Computed values

r2SCAN+rVV10 run on beta-FeSe in P4/nmm finished: direction-averaged coefficient of linear thermal expansion (CLTE) at 300 K = 14.5 ppm/K, mean linear CTE at 300 K (full QHA) = 16.1 ppm/K, Grüneisen parameter γ at 300 K = 0.56, thermal pressure slope α_V·K_T at 300 K = 1.0 MPa/K, zero-point volume expansion = 0.46 % of volume, V(300 K) = 21.31 Å3/atom; vs observed: volume = 19.68 Å³/atom (293 K, diffraction)
r2SCAN run on BaCuTe2O7 in Ama2, No. 40 finished: direction-averaged coefficient of linear thermal expansion (CLTE) at 300 K = 9.9 ppm/K, mean α_L (300–1000 K) = 11.2 ppm/K, mean linear CTE at 300 K (full QHA) = 10.3 ppm/K, Grüneisen parameter γ at 300 K = 1.01, thermal pressure slope α_V·K_T at 300 K = 2.3 MPa/K, zero-point volume expansion = 0.71 % of volume